{"formula": "LiTlHPO3", "sg": "C2", "xc": "r²SCAN+rVV10", "phonon free energy at 50 K [meV per atom]": 101, "phonon free energy at 100 K [meV per atom]": 98, "phonon free energy at 200 K [meV per atom]": 85, "phonon free energy at 298 K [meV per atom]": 65, "phonon free energy at 600 K [meV per atom]": -25, "phonon free energy at 1000 K [meV per atom]": -193}
{"formula": "Ca3SnF2", "sg": "Cmcm", "xc": "WC", "remark": "without LO-TO splitting", "maximum zone-center phonon frequency (no LO-TO splitting) [cm⁻¹]": 402}
{"formula": "TbCoO3", "sg": "Pnma", "case": "at 600 K", "xc": "r²SCAN+U", "median phonon mean free path for heat conduction [nm]": 32, "median vg of heat-carrying phonons [km s⁻¹]": 3.2, "τ_median of heat-conducting phonons [ps]": 8.1}
{"formula": "Cu6Zn3Sn3Se4S8", "sg": "Cm", "case": "(010)-oriented surface, terminated by Cu6S6 over Zn3Sn3Se4S2, from the bulk band edges", "xc": "HSE06", "E_vac − E_CBM [eV]": 5.2}
{"formula": "ThHf2N4", "sg": "Cmcm", "xc": "r²SCAN", "average Bader charge of Th [e]": 2.42, "average Bader charge of Hf [e]": 2.39, "average Bader charge of N [e]": -1.80}
{"formula": "LaCeSe2F2", "sg": "P4mm", "xc": "r²SCAN", "electron effective mass mn* (density of states) [m_e]": 0.39, "effective density of states at the conduction band edge at 300 K [cm⁻³]": 6.1e+18, "energy separation to the next conduction band of the same spin [eV]": 0.16, "absolute energy difference between the majority- and minority-spin conduction band edges [eV]": 0.11, "hole effective mass [m_e]": 6.8, "mdh* [m_e]": 4.7}
{"formula": "CsTl3Br4", "sg": "Cmmm", "xc": "r²SCAN + SOC", "SOC-induced valence-band spin splitting [meV]": 0.00, "valence-band spin-splitting coefficient α [eV Å]": 0.00, "conduction-band spin splitting [meV]": 0.00, "spin-splitting coefficient α for conduction electrons [eV Å]": 0.00}
{"formula": "Pd2Bi", "sg": "I4/mmm", "xc": "r²SCAN", "theoretical density [g/cc]": 12.56, "E_hull (compound itself excluded from the hull) [meV per atom]": 31, "cohesive energy [eV atom⁻¹]": 3.73, "density of states at the Fermi energy [per eV per atom]": 0.39}
{"formula": "Ag2CdGeSeTe3", "sg": "Cm", "xc": "vdW-DF-C09", "ΔEf [eV atom⁻¹]": -0.1}
{"formula": "In0.75Al0.25As0.625P0.375/In0.9375Ga0.0625P on InP(001)", "xc": "HSE06 + SOC", "conduction-band offset (In0.9375Ga0.0625P minus In0.75Al0.25As0.625P0.375) [eV]": -0.043, "valence-band offset (In0.75Al0.25As0.625P0.375 minus In0.9375Ga0.0625P) [eV]": 0.173, "computed band gap of In0.75Al0.25As0.625P0.375 [eV]": 1.234, "computed band gap of In0.9375Ga0.0625P [eV]": 1.365}
{"formula": "YSc6Hf2", "sg": "P-6m2", "xc": "r²SCAN", "principal component of the electric field gradient at the yttrium site [×10²¹ V/m²]": -5.45, "quadrupole asymmetry parameter for yttrium": 0.00, "principal component of the electric field gradient at the hafnium site [×10²¹ V/m²]": 23.4, "quadrupole asymmetry parameter for hafnium": 0.00, "Hf NQCC (absolute value) [MHz]": 1906, "highest nuclear quadrupole resonance frequency of hafnium [MHz]": 408}
{"formula": "V2FeCo", "sg": "P4/mmm", "xc": "r²SCAN + SOC", "spin magnetization [T]": 0.29}
{"formula": "Pt3Ir3GeSi2", "sg": "P-62m", "xc": "PBEsol", "remark": "without LO-TO splitting", "maximum zone-center phonon frequency (no LO-TO splitting) [cm⁻¹]": 426}
{"formula": "ZrPtSSe3", "sg": "Pm", "xc": "rVV10", "softest optical mode frequency at q = 0 (negative if unstable) [cm⁻¹]": 75.22}
{"formula": "Pt3Cd", "sg": "Cmmm", "case": "(010)-oriented surface, terminated by 2 Pt over PtCd", "xc": "r²SCAN", "electron work function [eV]": 5.5}
{"formula": "chalcopyrite CuInSe2", "case": "external pressure of 1 GPa", "xc": "PET-OMat-S (machine-learned potential)", "volume per atom [A^3/atom]": 25, "observed": "CuInSe2 (I-42d) at ambient pressure: volume = 24.26 Å³/atom (diffraction)"}
{"formula": "InAl3AsP3", "sg": "Amm2", "xc": "PBEsol", "softest optical mode frequency at q = 0 (negative if unstable) [cm⁻¹]": 52.70, "average lattice thermal conductivity at 300 K [W/m·K]": 24.30, "orientation-averaged phonon thermal conductivity at 300 K for isotopically pure material [W/m·K]": 24.34}
{"formula": "Nb2NiRuSn2", "sg": "I-42d", "xc": "HSE06 + SOC", "intrinsic σ/τ along the a axis at 300 K [×10¹⁸ per Ω m s]": 2.4e-05, "intrinsic σ/τ along the a axis at 600 K [×10¹⁸ per Ω m s]": 0.021, "intrinsic σ/τ along the a axis at 900 K [×10¹⁸ per Ω m s]": 0.31, "undoped electrical conductivity over relaxation time along the c axis at 300 K [×10¹⁸ per Ω m s]": 1.3e-05, "undoped electrical conductivity over relaxation time along the c axis at 600 K [×10¹⁸ per Ω m s]": 0.011, "undoped electrical conductivity over relaxation time along the c axis at 900 K [×10¹⁸ per Ω m s]": 0.14}
{"formula": "SrMg3TiN4", "sg": "Cm", "xc": "r²SCAN", "first moment of the normalized strontium partial phonon density of states [cm⁻¹]": 121, "first moment of the normalized magnesium partial phonon density of states [cm⁻¹]": 336, "first moment of the normalized titanium partial phonon density of states [cm⁻¹]": 349, "first moment of the normalized nitrogen partial phonon density of states [cm⁻¹]": 479}
{"formula": "C49-TiSi2 on a ZnSe(001) substrate", "xc": "r²SCAN", "interfacial energy σ [J m-2]": -0.09}
{"formula": "Pm-3m VIr3(100) on top of Pm-3m YZn(100)", "xc": "r²SCAN+rVV10", "W_sep [J m-2]": 4.65, "minimum distance across the interface d_min [angstrom]": 2.46, "work function of VIr3 minus that of YZn [eV]": 0.882}
{"formula": "Na4CaH6", "sg": "Cmcm", "xc": "r²SCAN shifted to the HSE06 gap", "a-axis refractive index at 589 nm": 1.76, "refractive index along the b axis at 589 nm": 1.75, "refractive index nc at 589 nm": 1.76}
{"formula": "Nb4MoC2N3", "sg": "P-6m2", "xc": "MACE-MPA-0 (machine-learned potential)", "remark": "without LO-TO splitting", "maximum zone-center phonon frequency (no LO-TO splitting) [cm⁻¹]": 595}
{"formula": "Pd3Se2", "sg": "R32", "xc": "r²SCAN", "magnetization M [μB/atom]": 0.0}
{"formula": "CaRu2GeAs", "sg": "I4mm", "case": "on the lattice of SrRu2GeAs", "xc": "PBEsol", "bulk resistivity × MFP, c direction [10⁻¹⁶ Ω m²]": 12.82}
{"formula": "InSn2Br5", "sg": "I4/mcm", "xc": "r²SCAN+rVV10", "modulus of rigidity [GPa]": 10.5, "Young's modulus of elasticity [GPa]": 26.6, "lateral contraction ratio ν": 0.26, "theoretical density [g/cc]": 5.12, "bulk modulus [GPa]": 18.4, "Ranganathan–Ostoja-Starzewski anisotropy index": 0.26}
{"formula": "Sr3Zr2O7", "sg": "I4/mmm", "xc": "r²SCAN shifted to the HSE06 gap", "energy at which direct absorption first reaches 1 per micrometre [eV]": 5.60, "computed onset–gap separation (E_onset − E_gap) [eV]": 0.85, "energy at which direct absorption first reaches 10 per micrometre [eV]": 5.91, "α_dir(589 nm) [per μm]": 0.00, "η_max of an ideal 0.5 μm thick solar cell (direct transitions only) [%]": 0.0}
{"formula": "AgAuF4", "sg": "I4/mcm", "case": "missing gold atom (v_{Au}), at the chemical potential limit most favorable to the defect", "xc": "r²SCAN with HSE06 band edges", "remark": "further charges may be stable", "formation energy (EF = Eg/2) [eV]": 1.55}
{"formula": "La2CuSnO6", "sg": "P21/m", "case": "for T = 600 K", "xc": "r²SCAN", "phonon thermal conductivity [W/m·K]": 1.8, "isotopically pure κph [W/m·K]": 1.8, "lattice thermal conductivity at a crystallite size of 100 nm [W/m·K]": 1.6, "phonon thermal diffusivity [mm²/s]": 0.59, "constant-volume heat capacity [MJ/(m³ K)]": 3.01, "Cv-weighted anharmonic phonon linewidth as % of frequency": 6.1}
{"formula": "wurtzite GaN", "sg": "P63mc", "case": "fluorine–phosphorus defect pair (F_{i}–P_{N})", "xc": "r²SCAN", "trap level Et − Ev (+/3+) [eV]": 0.34, "trap level Et − Ev (-/+) [eV]": 0.88}
{"formula": "LaHfCu", "sg": "P4/nmm", "xc": "r²SCAN", "remark": "metallic, and in good metals electrons carry most of the heat", "Pugh ratio (K/G)": 2.16, "speed of sound (longitudinal) [km s⁻¹]": 3.33, "shear-wave speed cs [km s⁻¹]": 1.78, "average sound velocity [km s⁻¹]": 1.99, "Debye temperature (ΘD) [K]": 209, "glass limit of κ_lat [W/m·K]": 0.47}
{"formula": "amorphous In92W8 oxide", "xc": "r²SCAN+rVV10", "remark": "a learned potential made the glass; this method failed its lab check; its conductivities tend to be low", "thermal conductivity (Allen-Feldman, 300 K) [W/m·K]": 0.782, "heat diffusivity at 300 K [mm²/s]": 0.316}